DFT results

| Formula | Symmetry | System | experiment | Theory | Remark | Result |
|---|---|---|---|---|---|---|
| rock-salt scandium antimonide | Fm-3m, No. 225 | +0.5% biaxial strain parallel to (110) | unstrained ScSb (Fm-3m): volume = 25.14 Å³/atom (diffraction) | MACE-MPA-0 (machine-learned potential) | - | atomic volume 25.7 Å³/atom |
| CaCuO2 | P4/mmm, No. 123 | neutral Cu on the Ca site, 32-atom cell, chemical potentials of the pure elements | - | LDA | doubtful | formation energy E_f 6.64 eV |
| MgMn2Ni4Al | P4/mmm, No. 123 | double counting: fixed, kelvin: 600 | - | PBEsol+DMFT at 600 K with a fixed double counting | - | magnetic-ion contribution to the states at the poorer edge of the DMFT gap (0 if there is no gap or a wide band sets it) 0.0 % |
| alpha-magnesium bismuthide | P-3m1, No. 164 | - | density = 5.94 g/cm³ (hexagonal), a = 4.68 Å (α hP5) | PBEsol | - | mass per unit volume 5.918 g/cm3; mean nearest-neighbor separation 2.957 Å; length of lattice vector a 4.662 Å; c lattice constant 7.317 Å; average Bi-site bond length (7 nearest neighbors) 3.019 Å |
| sphalerite-type cadmium telluride | - | +1.5% biaxial strain parallel to (001) | unstrained CdTe (cubic, F-43m): band gap = 1.44 eV (direct) | HSE06@PBE | - | calculated energy band gap 1.35 eV |
| hexagonal WC | P-6m2 | - | - | PBEsol | - | N(E) within ~0.2 eV of EF 0.145 states/eV per atom; directionally averaged bare plasma frequency 3.315 eV; basal-plane Drude plasma energy ħω_p 3.352 eV; c-axis Drude plasma frequency 3.240 eV; orientationally averaged ρλ figure of merit 24.80 10⁻¹⁶ Ω m²; product of resistivity and electron mean free path in the ab plane 23.50 10⁻¹⁶ Ω m² |
| Po3TeO9 | R-3, No. 148 | - | - | r2SCAN+rVV10 | - | minimum optical phonon frequency at q = 0 54 cm^-1; highest Γ-point phonon frequency including LO–TO splitting 785 cm^-1; smallest principal static dielectric constant 12.81 |
| LiRhH | P4/mmm, No. 123 | - | - | r2SCAN | - | mass per unit volume 6.29 g/cm3; density of states at the Fermi level 0.548 per eV per atom |
| AlWCN | P3m1, No. 156 | - | - | PET-OMAD-S (machine-learned potential) | - | lowest ω_opt(Γ) (< 0 if imaginary) 109.7 cm^-1 |
| zinc-blende copper(I) chloride | - | - | electron mass = 0.43 m_e (experimental value from a literature table) | PBE | - | electron band mass 0.22 m_e |
| iridium(III) sulfide | Pbcn, No. 60 | - | - | HSE06 | - | calculated min. direct gap 1.83 eV |
| FrAuO2 | Cmcm, No. 63 | - | - | r2SCAN | - | mass per unit volume 7.23 g/cm3; energy above the convex hull of competing phases -126 meV/atom |
| Co2HfSi2 | I4/mmm, No. 139 | - | - | PET-OMAD-S (machine-learned potential) | - | elastic constant C44 111.3 GPa; Poisson's ratio (Voigt–Reuss–Hill average) 0.268; speed of sound (longitudinal, polycrystalline) 6.020 km s⁻¹; shear sound speed (polycrystalline) 3.388 km s⁻¹; Debye temperature from elastic constants 477.6 K |
| NaCaBN2 | Cmcm | - | - | r2SCAN | - | calculated energy band gap 2.43 eV |
| Rb3Lu2CrO6 | C2/m, No. 12 | - | - | r2SCAN | - | mass per unit volume 6.91 g/cm3; energy above the convex hull of competing phases 52 meV/atom; cohesive energy 5.22 eV atom⁻¹ |
| LiTe2 | Pa-3 | - | - | PBE | - | mass per unit volume 5.20 g/cm3; energy above the convex hull of competing phases 175 meV/atom; cohesive energy 2.49 eV atom⁻¹; density of states at the Fermi level 0.99 per eV per atom |
| Tl3BiBr6 | P42/m, No. 84 | - | - | r2SCAN, of the electrons alone | - | optical birefringence 0.065; index of refraction (n) 2.271 |
| Ba2PtTe | Fm-3m, No. 225 | - | - | derived from perturbation theory for the dielectric response (r2SCAN) | - | refractive index for light polarised along the slowest principal axis 3.37; average Born effective charge of Pt -2.58 e |
| calcium stannate | R3c, No. 161 | - | - | r2SCAN | - | electron band mass 0.40 m_e |
| Mo2S2SeTe | P3m1, No. 156 | - | - | rVV10 | - | length of lattice vector a 3.339 Å; c lattice constant 26.15 Å; mass per unit volume 6.085 g/cm3; mean nearest-neighbor separation 2.546 Å |
| Ca5Sn3 | I4/mcm, No. 140 | - | - | r2SCAN | - | rms electron velocity at the Fermi level 2.16 10⁵ m/s; intermediate plasma frequency ωp normalized to the smallest ωp 1.0 |
| SrRhF6 | R-3, No. 148 | - | - | r2SCAN | - | E_form -2.68 eV atom⁻¹ |
| Mg2BeF6 | P-31m, No. 162 | (10-12) face | - | r2SCAN | - | valence band maximum below the vacuum level 9.49 eV |
| CoRuAl2 | P4/mmm, No. 123 | superlattice period 1 + 1 | - | r2SCAN | - | product of resistivity and electron mean free path in the ab plane 9.305 10⁻¹⁶ Ω m²; ρλ figure of merit for c-axis transport 13.91 10⁻¹⁶ Ω m²; Poisson's ratio (Voigt–Reuss–Hill average) 0.244; speed of sound (longitudinal, polycrystalline) 7.212 km s⁻¹; shear sound speed (polycrystalline) 4.196 km s⁻¹; Debye temperature from elastic constants 599.6 K |
| ordered Hf0.125Ti0.875Si | Pm, No. 6 | neutral Ti-site vacancy (site 1 of 7), 32-atom cell, chemical potentials of the pure elements | - | PW91 | doubtful: it includes the strain energy of another functional's geometry | formation energy E_f 3.21 eV |
| AlBP2 | P-4m2, No. 115 | - | - | PET-OMAD-S (machine-learned potential) | - | G_Hill 60.91 GPa; VRH Young's modulus 154.6 GPa; highest Γ-point phonon frequency of the simulation cell 657.1 cm^-1; Poisson's ratio (Voigt–Reuss–Hill average) 0.269; speed of sound (longitudinal, polycrystalline) 8.537 km s⁻¹; shear sound speed (polycrystalline) 4.802 km s⁻¹ |
| cubic SrZrO3 | Pm-3m | - | - | G0W0@r2SCAN | - | lowest direct QP gap from one-shot GW starting from r2SCAN 5.90 eV; minimum direct gap minus fundamental gap from G0W0 on top of r2SCAN 0.41 eV |
| ZnTe | F-43m | - | - | r2SCAN+rVV10, with polar phonons by Feynman's polaron | - | large-polaron mass m_pol (holes) 0.552 m_e |
| Cs3Li2GeAs3 | P-62m, No. 189 | - | - | a fit to the RPA's screening (on r2SCAN's bands) | - | inverse screening length 1.11 Å⁻¹ |
| AgBaGdTe3 | Cmcm | - | - | r2SCAN | - | net magnetic moment μ 0.00 μB/atom |
| WMo2Se2S4 | P3m1, No. 156 | - | - | r2SCAN+D4 | - | net magnetic moment μ 0.00 μB/atom |
| lanthanum fluoride | P63/mmc, No. 194 | - | volume = 13.70 Å³/atom (diffraction) | the RPA on the volume (on PBE's orbitals) | - | RPA atomic volume 13.73 Å³/atom |